Simulation summary

Crystal; Symmetry; Case; Functional; Remark; Result; measured
ordered WS1.5Se0.5; Cm; two-dimensional (2D) nanosheet, 2-layer stack; PET-OMat-S+D3(BJ) (machine-learned potential); -; cleavage energy Ecl 0.55 J/m^2; -
In3Ga2P2As3; Imm2; -; LAK; -; electron effective mass 0.08 m_e; -
ZnCSe3; R-3c; -; PBE; doubtful: it includes the strain energy of another functional's geometry; formation enthalpy 0.25 eV/atom; -
BiNbO4; C2/c; -; r2SCAN+rVV10; -; mean atomic volume 13.0 Å³ per atom; BiNbO4 (P-1): volume 13.55 Å³/atom (diffraction)
Sr7Ge2Te2S7; Pmn21; -; r²SCAN; -; "mass density 4.12 g/cc; energy above the convex hull of competing phases 30 meV per atom; cohesive energy (E_coh) 4.43 eV/atom"; -
LiAuAs2I8; P-1; -; r²SCAN; -; formation enthalpy -0.35 eV/atom; -
RbLuO2; R-3m; -; DD-r2SCANH with spin-orbit coupling; -; calculated Eg 6.31 eV; -
K2CuIO6; Fm-3m; -; r²SCAN; -; magnetic moment per atom 0.20 μB/atom; -